formula & symmetry & system & method & remark & result & expt. \\
\hline
intermetallic TaZn2Al & P4/mmm & - & DFT-PBEsol & - & second-order elastic constant C33 244.4 GPa; second-order elastic constant C44 104.7 GPa; Hill-averaged Poisson ratio 0.238; polycrystalline longitudinal elastic wave velocity vl 5.298 km s⁻¹; polycrystalline transverse sound velocity 3.104 km s⁻¹; θD from elastic constants 418.1 K & - \\
MgNiAl4O8 (magnesium nickel aluminum oxide) & R3m & - & r2SCAN+U & - & highest spin moment in any atom-centred sphere 1.66 μB & - \\
Ca4Bi6O13 (calcium bismuth oxide) & Amm2 & at 5 GPa & DFT (r2SCAN) & - & volume 15.3 A^3/atom & - \\
intermetallic SrZn5 & P6/mmm & - & DFT (LDA) & - & volume 17.3 A^3/atom & SrZn5 (Pnma): volume = 19.59 Å³/atom (diffraction) \\
intermetallic Ca2CoIr3 & R-3m & - & DFT (r2SCAN) & - & saturation magnetization 0.20 T; DOS spin polarization at EF -7 % & - \\
SrTiO3 (strontium titanium oxide) & R-3c & nitrogen-for-oxygen substitution (NO) & r2SCAN with HSE06 band edges & further charges may be stable; By its imaginary polar vibration the perfect crystal would distort at 0 K, and these numbers are for the undistorted form & zero-phonon line energy E_ZPL for capture of an electron by the defect with charge 0 2.00 eV & - \\
Ba5Mg18Si13 (barium magnesium silicide) & P-62m & (11-20)-oriented surface, terminated by Ba2Si over 2 Mg and, on the other side, terminated by 2 Mg over 2 Ba & DFT (r2SCAN) & - & surface energy γ̄ (mean of top and bottom surfaces) 0.82 J/m^2; isotropic part of the mean tensile surface stress 1.0 N/m & - \\
ZnBi2O6 (zinc bismuth oxide) & C2 & - & PET-MAD-S 1.6 (machine-learned potential) & without LO-TO splitting & highest-frequency Γ mode without LO–TO splitting 658 cm⁻¹ & - \\
SrFeAl9 & P63/mmc & - & DFT (r2SCAN) & - & ρλ along the worst axis 24.6 ×10⁻¹⁶ Ω m² & - \\
(110) Ag2Ga2Te3S surface & C2 & terminated by Te over Ga, Te and Ga, from the bulk band edges & r2SCAN+rVV10 & - & surface ionization potential (IP) 5.27 eV & - \\
RbSrRhF6 (rubidium strontium rhodium fluoride) & Imma & - & DFT (r2SCAN) & - & convex hull distance ΔE_hull 34 meV per atom; crystal binding energy relative to isolated atoms 4.38 eV per atom; density ρ 4.26 g/cm^3 & - \\
CdAlSbS & R3m & nickel-for-aluminum substitution (NiAl) & hybrid DFT (HSE06) & - & trap level Et − Ev (0/-) 0.38 eV; trap depth Ec − Et (0/-) 0.67 eV & - \\
sulvanite-type Cu3TaTe4 & - & hole-type charge carriers & r2SCAN with spin–orbit coupling & The undoped crystal's own electrons and holes change the coefficient by 10 μV/K or more up to 10¹⁸ per cm³ at 900 K, and the second set's often at heavier doping and lower temperature too. Those values hang on the gap, and on giving electrons and holes the same relaxation time. r2SCAN usually makes a gap too narrow. HSE06 gives these bands a gap of 1.58 eV & Seebeck coefficient S at T = 300 K and doping concentration 1e+18 cm⁻³ 454 uV/K; Seebeck coefficient S at T = 300 K and doping concentration 1e+19 cm⁻³ 261 uV/K; Seebeck coefficient S at T = 300 K and doping concentration 1e+20 cm⁻³ 104 uV/K; Seebeck coefficient S at T = 300 K and doping concentration 1e+21 cm⁻³ 47 uV/K & - \\
AgGaTeSe & I2_12_12_1 & - & r2SCAN+rVV10 shifted to the HSE06 gap & - & a-axis refractive index at 589 nm 3.25; refractive index nb at 589 nm 3.29; refractive index along the c axis at 589 nm 3.20 & - \\
Zr2As (zirconium arsenide) & I4/mmm & - & DFT-PBEsol & - & volume 19.1 A^3/atom & - \\
Zn2SnO4 (101) [spinel (111)]/Sc2O2S (0001) & - & - & r2SCAN+rVV10 with HSE06 band edges & - & valence band lineup (Zn2SnO4 measured from Sc2O2S) -1.40 eV; conduction band lineup (Zn2SnO4 measured from Sc2O2S) -1.83 eV & - \\
ZrTe2 (zirconium telluride) & C2/m & - & r2SCAN+rVV10 & - & ρλ along the worst axis 466 ×10⁻¹⁶ Ω m² & - \\
Be2CdZn2S5 & R3m & at 8 GPa & DFT (r2SCAN) & - & minimum optical phonon frequency ω_min at the Γ point (imaginary modes negative) 35.93 cm⁻¹; ⟨ε∞⟩ 5.414; directionally averaged long-wavelength refractive index 2.327; birefringence Δn (ne − no) 0.088 & - \\
RhPt3Sb8 & R-3 & - & DFT (r2SCAN) & - & ε2^inter(0.5 eV) 25; ε2^inter(0.75 eV) 10; ε2^inter(1 eV) 8.7; ε2^inter(1.25 eV) 15; ε2^inter(1.5 eV) 17; ε2^inter(2 eV) 30 & - \\
KGeH2 & P1 & - & DFT (r2SCAN) & - & first-neighbor distance r(Ge–H) 1.59 Å; first-neighbor distance r(K–H) 2.73 Å & - \\
intermetallic Fe7Rh & Im-3m & - & DFT (r2SCAN) & - & saturation magnetization 2.40 T; DOS spin polarization at EF -69 % & - \\
Nb2Fe3Ir & P63/mmc & - & DFT (r2SCAN) & - & R at λ = 450 nm 56 %; R at λ = 550 nm 60 %; R at λ = 633 nm 61 %; R at λ = 650 nm 62 % & - \\
intermetallic Mg2PdSn2 & I4_1/amd & - & DFT (r2SCAN) & - & real dielectric function ε1(633 nm) 12; ε2 at 633 nm 37 & - \\
La2RhRuO8 (lanthanum rhodium ruthenium oxide) & P-1 & - & DFT (r2SCAN) & - & bulk/shear modulus ratio 2.02; longitudinal speed of sound 5.01 km s⁻¹; vt 2.74 km s⁻¹; mean sound velocity vm 3.05 km s⁻¹; Debye temperature 376 K; lower limit of lattice thermal conductivity 1.0 W m-1 K-1 & - \\
PdGa5/ZnO (000-1) Schottky contact & - & - & DFT (r2SCAN) & - & γ_int 0.65 J/m^2 & - \\
intermetallic Au2AgZn & P4/mmm & - & AM05 & - & mean density of states in a window of roughly ±0.4 eV centred on EF 0.272 states/eV per atom & - \\
intermetallic Mg14AgGa & Amm2 & - & DFT (r2SCAN) & - & ħω_p (intraband, unscreened) 5.48 eV; minimum unscreened plasma energy over polarizations 5.28 eV; position of the lowest plasmon resonance 11.04 eV; −Re(ε)/Im(ε) at a wavelength of 633 nm 3.3; solar absorptivity of the opaque material 11 %; T_vis of a 10 nm film 23 % & - \\
C3H4KN7O & P2_1 & - & r2SCAN+rVV10 and r2SCAN & - & C44 16.2 GPa; C55 17.1 GPa; C66 8.1 GPa; C15 2.3 GPa; C25 3.3 GPa; C35 28.1 GPa & - \\
amorphous Fe74Ni16B10 & - & - & DFT (r2SCAN) & a learned potential made the glass & density ρ 7.676 g/cm^3; ⟨CN⟩ 12.34; bond length (mean) 2.519 Å; energy of formation ΔEf 0.062 eV per atom & - \\
Zr2CAs & P6_3/mmc & - & SevenNet-l3i5 (machine-learned potential) & - & bulk modulus 151 GPa & - \\
intermetallic CaMg2Cu2 & Cmc2_1 & - & DFT (LDA) & - & calculated band-gap energy 0.00 eV & - \\
Ca2AgInSe4 (calcium silver indium selenide) & I-42m & - & DFT (r2SCAN) & without LO-TO splitting & highest-frequency Γ mode without LO–TO splitting 221 cm⁻¹ & - \\